Calculated properties

ReRu2GaSn4 (P-4n2)
functional: DFT-r2SCAN
total magnetic moment per atom: 0.0 μB per atom

Zn2WO4 (C222_1)
functional: r2SCAN+U
ΔEf: -1.8 eV/atom

corundum-type V2O3 (R-3c)
functional: DFT-HSE06
density of states within about 0.4 eV of the Fermi energy: 0.009 states/eV per atom
largest atomic spin magnetic moment: 1.666 μ_B
experiment: ordered moment 1.2 μB (for V)

Nb2NiSe4 (C2/m)
functional: DFT-r2SCAN
absolute value of eQV_zz/h at the niobium nucleus: 18.0 MHz
highest-frequency Nb NQR line: 2.80 MHz

Al4PAsSb2 (Amm2), Si substituting for P (Si(P)), 1 in every 4 substituted
functional: DFT-HSE06
theoretical width of the largest electronic gap close to EF: 1.189 eV
theoretical HOMO-LUMO gap: 0.000 eV

HgZn4STe4 (Imm2)
functional: DFT-PBEsol
lowest optical phonon frequency at Γ (imaginary shown as negative): 29.32 cm^-1

PtCoNi2Si2 (P4mm)
functional: PET-OMat-S (machine-learned potential)
ΔEf: -0.5 eV/atom

Y2Pt2Ga (C2/c)
functional: DFT-r2SCAN
number of 4d electrons per yttrium atom in filled states: 2.0
centre of gravity of the occupied Y 4d states with respect to the Fermi energy: -2.76 eV
number of 5d electrons per platinum atom in filled states: 8.9
centre of gravity of the occupied Pt 5d states with respect to the Fermi energy: -3.83 eV
number of 4s electrons per gallium atom in filled states: 1.2
centre of gravity of the occupied Ga 4s states with respect to the Fermi energy: -6.91 eV

Be2ZnCdSe4 (Pc)
functional: DFT-r2SCAN
lowest optical phonon frequency at Γ (imaginary shown as negative): 53.33 cm^-1

NbVI6 (P-31m)
functional: r2SCAN+D3(BJ)
unit-cell parameter a: 7.153 Å
lattice parameter c: 6.522 Å

VFeSb (P63/mmc)
functional: optB86b-vdW
remark: doubtful
total magnetic moment per atom: 0.1 μB per atom

Ba2Cd(BO3)2 (C2/m), at 600 kelvin
functional: DFT-r2SCAN
wavenumber below which modes carry 50% of the heat in a polycrystal with 100 nm grains: 55 cm^-1
wavenumber below which modes carry 90% of the heat in a polycrystal with 100 nm grains: 262 cm^-1

MnRhAs2 (Pmc21), (001) surface, ending in As over As and, on the other side, ending in MnRh over As
functional: DFT-r2SCAN
averaged surface energy E_surf: 1.37 J/m²
half the trace of the mean surface stress tensor (tensile positive): 2.2 N/m

hexagonal carbon(0001) on a Hf2Ge(101) substrate
functional: r2SCAN+rVV10
W_sep: 0.75 J/m²
shortest interatomic distance across the interface: 2.46 Å
Φ(C) − Φ(Hf2Ge): 0.69 eV

4H-SiC, Li substituting for Si (Li(Si)), 2a site at (0, 0, 0)
functional: r2SCAN with HSE06 band edges
remark: further charges may be stable
transition level ε(0/1-) measured from the VBM: 1.29 eV
transition level ε(0/1-) measured down from the CBM: 1.85 eV
transition level ε(1-/2-) measured from the VBM: 1.76 eV
transition level ε(1-/2-) measured down from the CBM: 1.38 eV
transition level ε(2-/3-) measured from the VBM: 2.21 eV
transition level ε(2-/3-) measured down from the CBM: 0.93 eV

Ba3Pt2Zn4 (C2/m)
functional: DFT-r2SCAN
optical dielectric constant (real part, 633 nm): -6.3
imaginary permittivity ε″ at 633 nm: 12

NbVCN (P-6m2)
functional: PET-OMat-S (machine-learned potential)
remark: without LO-TO splitting
highest optical phonon frequency at Γ: 624 cm^-1

CuInTeS (R3m)
functional: r2SCAN+rVV10
nearest-neighbour Cu–S distance: 2.30 Å
nearest-neighbour Cu–Te distance: 2.52 Å
nearest-neighbour In–S distance: 2.61 Å

Li (Im-3m)
functional: DFT (LDA)
average volume per atom: 19 Å^3/atom
experiment: volume 21.61 Å³/atom (293 K, diffraction)

body-centered cubic V, +1% biaxial strain parallel to (111)
functional: TM
theoretical band gap: 0.0 eV
experiment: unstrained V (Im-3m): band gap 0 eV (a metal, no gap)

amorphous Zr65Ti35 oxide
functional: r2SCAN+rVV10
remark: a learned potential made the glass
glass-limit thermal conductivity at 300 K from Cahill's formula: 1.1 W m⁻¹ K⁻¹
high-T Cahill-Watson-Pohl minimum thermal conductivity: 1.3 W m⁻¹ K⁻¹
longitudinal speed of sound: 6.12 km s⁻¹
shear sound velocity: 3.22 km s⁻¹

MgCdTe2 (I-42d)
functional: DFT-r2SCAN
average volume per atom: 35 Å^3/atom

BiMg2O2(PO4) (Pnma)
functional: DFT-HSE06
theoretical band gap: 5.1 eV

Cs2Ba3Cu2Sb2S10 (C2/m), As on S's site, site 8j at 0.06 0.14 0.74
functional: DD-RSH-CAM
transition level ε(1+/0) measured from the VBM: 0.97 eV
transition level ε(1+/0) measured down from the CBM: 2.12 eV
transition level ε(0/1-) measured from the VBM: 1.72 eV
transition level ε(0/1-) measured down from the CBM: 1.37 eV

Ba2Fe3B5 (C2)
functional: DFT-r2SCAN
resistivity–mean free path product along the worst axis: 54.3 ×10⁻¹⁶ Ω m²

FeNi(101) on a GST124(0001) substrate
functional: r2SCAN+rVV10
shortest interatomic distance across the interface: 2.58 Å

GaNb4Te4Se4 (F-43m)
functional: r2SCAN+rVV10
DOS-weighted average of E − E_VBM over occupied Te 5s states: -11.24 eV
number of 5p electrons per tellurium atom in filled states: 4.3
DOS-weighted average of E − E_VBM over occupied Te 5p states: -2.69 eV
number of 4p electrons per selenium atom in filled states: 4.3
DOS-weighted average of E − E_VBM over occupied Se 4p states: -3.24 eV

ZrSnGe (Cmcm), Mössbauer signal from 119Sn nuclei
functional: DFT-r2SCAN
δ(Sn) relative to CaSnO3 or SnO2: 1.85 mm/s
quadrupole splitting ΔEQ of Sn: 1.09 mm/s
Sn-site Vzz: -13.2 ×10²¹ V/m²
(Vxx − Vyy)/Vzz at the Sn site: 0.06

Hf3NbCN2 (I4mm)
functional: MACE-MPA-0 (machine-learned potential)
lowest optical phonon frequency at Γ (imaginary shown as negative): 110.7 cm^-1

NaCuHgHfSSe3 (P1)
functional: DFT-HSE06
theoretical Eg^dir: 1.785 eV
hole conductivity effective mass (directional harmonic mean): 1.416 m_e

RbH2PO2 (Pnma)
functional: DFT-r2SCAN
mean Rb Bader volume: 26.7 Å³
mean H Bader volume: 11.6 Å³
mean P Bader volume: 5.0 Å³
mean O Bader volume: 20.3 Å³

NbVCo2Ge2 (Pm)
functional: DFT-r2SCAN
B0: 193 GPa